Calculated properties

At the SCAN level, CrFeNi8 [P4/m] (m/n superlattice, m = 1, n = 1) shows a calculated band gap of 0.0 eV.

According to r2SCAN+U, perovskite NaUO3 has a calculated band gap of 2.4 eV.

At the TPSS level, TiNbCo6 [Fm-3m] shows a calculated band gap of 0.0 eV.

At the HSE06 hybrid DFT level, Mg2WN3 [C2/c] shows a calculated band gap of 0.0 eV.

At the MS-B86bl level, HfCuSi [Pnma] shows a calculated band gap of 0.0 eV.

At the r2SCANh level, BS [Fmm2] (in the unit cell of BSe) shows a calculated band gap of 2.5 eV. As measured, unstrained BS (rhombohedral layered r-BS, R-3m) has a band gap of 3.1 eV (powder, 300 K, UV-visible absorption spectroscopy).

According to r2SCAN meta-GGA, FeRuIr [Imm2] has a calculated band gap of 0.0 eV.

At the GW (G0W0@HSE06) level, GeSe2 [I-42d] (+0.8% equibiaxial strain in (001)) shows a calculated band gap of 3.3 eV. Experimentally, unstrained GeSe2 (amorphous) has an optical gap of 2.25 eV.

According to r2SCAN meta-GGA, Cd5HgO6 [C2/m] has a calculated band gap of 0.0 eV.

At the HSE06+D3(BJ) level, C3H6Te [P21/c] shows a calculated band gap of 1.6 eV.

At the N12 level, Ta2Mo3 [I4/mmm] (in the unit cell of W2Mo3) shows a calculated band gap of 0.0 eV.

At the HSE06 hybrid DFT level, Ga4AlN5 [I-4] shows a calculated band gap of 3.5 eV. In the lab, Al0.2Ga0.8N (alloy, P63mc) shows a band gap of 3.81 eV (film, photoluminescence peak).

At the HSEsol level, the BaNi2Ga2 (100) surface [I4/mmm] (4.2-Å-thick slab) shows a calculated band gap of 0.0 eV.

According to HSE06 hybrid DFT, Ag2Mn2AlS6 [C2/m] has a calculated band gap of 0.0 eV.

According to HSE06 hybrid DFT, AgCu3Cr4O12 [Im-3] has a calculated band gap of 0.0 eV.

At the r2SCAN meta-GGA level, the (110) surface of Ba2Cd [I4/mmm] (14.8 Å film) shows a calculated band gap of 0.0 eV.

According to HSE06 hybrid DFT, MnTa4S10 [R3m] has a calculated band gap of 0.0 eV.

At the CAM-B3LYP level, Mg2SnSiAs4 [I-4] shows a calculated band gap of 4.3 eV.

According to HISS, ScIn3C3 [P63/mmc] has a calculated band gap of 1.6 eV.

According to HSE06+D3, FeO4 [C2/c] (at 1.5 GPa) (remark: doubtful: two programs disagree under rev-vdW-DF2) has a calculated band gap of 1.8 eV.

According to WC, B4P3Sb [Amm2] has a calculated band gap of 0.4 eV.

At the r2SCANh level, In2AlGaSe6 [P1] shows a calculated band gap of 2.0 eV.

According to HSE06 hybrid DFT, Au2Ag6As [Immm] has a calculated band gap of 0.0 eV.

According to HISS+SOC, Ba2IrO4 [I4/mmm] (+2% biaxial strain in the (001) plane) has a calculated band gap of 0.0 eV. When Ba2IrO4 (I4/mmm) is measured, the band gap is 0.11 eV (film, 295 K, optical absorption edge).